compound	space group	system	experiment	functional	result
ScAl3O6	R3, #146	-	-	r²SCAN	G 127 GPa; Young's modulus (Y) 322 GPa
UV2Se6	C2/m, #12	-	-	r²SCAN+rVV10	spontaneous magnetization 0.21 T; spin polarisation at the Fermi level 99 %
C4H5ON2Br	P-1	-	-	r²SCAN+rVV10	ΔE_hull 396 meV/atom; cohesive energy (E_coh) 4.44 eV/atom; density 2.12 g cm⁻³
Ta2PdSe6	C2/m, #12	valence-band holes	-	HSE06+SOC	S at carrier concentration 1e+18 cm⁻³ and T = 300 K -12 μV/K; S at carrier concentration 1e+19 cm⁻³ and T = 300 K -12 μV/K; S at carrier concentration 1e+20 cm⁻³ and T = 300 K -9 μV/K; S at carrier concentration 1e+21 cm⁻³ and T = 300 K 3 μV/K
MgNbPd4	C2/m	-	-	r²SCAN	position of the reflectivity dip 720 nm; reflectance R(λ_dip) 55 %
2H-LiNbSe2	-	-	-	HSE	net magnetization 0.0 μ_B/atom
Sb2Te3	P21/m	-	Sb2Te3 (layered quintuple-layer structure, R-3m): band gap = 0.2 eV (scanning tunneling spectroscopy)	r²SCAN+D4	calculated band-gap energy 0.3 eV
Ba2CuPO	P2_1/m, #11	-	-	r²SCAN+SOC	spin splitting of the valence band 0.00 meV; valence-band spin-splitting constant 0.00 eV Å; CB spin splitting 0.00 meV; linear spin-splitting coefficient of the conduction band 0.00 eV Å
KLiGa2Br8	R-3, #148	-	-	r²SCAN+rVV10	energy separation between the two highest valence bands 0.00 eV
TiC(100) [Fm-3m]/ZrNi3(10-10) [P6_3/mmc] junction	-	-	-	r²SCAN+rVV10	work per unit area to separate the interface into two free surfaces 3.34 J/m2; d_min (film–substrate) 1.95 Å; ΔΦ (TiC relative to ZrNi3) -0.25 eV
ZrTi2TaN4	P2/m, #10	substitutional vanadium impurity at the Ta site, on 1 of 4 sublattice sites	-	GGA-PBEsol	electronic density of states near the Fermi level (within about 0.4 eV) 0.422 states/eV per atom; maximum spin magnetic moment on a single atom 0.000 Bohr magnetons
CuCr(PO4)2	P2_1/m, #11	-	-	r²SCAN+U	net magnetization 0.0 μ_B/atom
TaCrGa	Imma, #74	-	-	r²SCAN	Ta-site Vzz -4.70 ×10²¹ V/m²; EFG asymmetry parameter η at the Ta site 0.39; magnitude of the Ta quadrupole coupling constant 360 MHz; highest Ta NQR frequency 76.0 MHz; Cr-site Vzz 1.88 ×10²¹ V/m²; EFG asymmetry parameter η at the Cr site 0.29
EuGa4	I4/mmm, #139	-	-	r²SCAN	density 7.09 g cm⁻³
Pd6Zn5As	Immm, #71	-	-	r²SCAN	arsenic 4p occupation number per atom 3.8; barycentre of the filled part of the As 4p band referenced to the Fermi energy -4.57 eV
CaCrO4(101) [I4_1/amd]/Al2O3(100) [C2/m]	-	-	-	r²SCAN+rVV10 with HSE06 band edges	VBO (CaCrO4 − Al2O3) -0.08 eV; CBO (CaCrO4 − Al2O3) -3.16 eV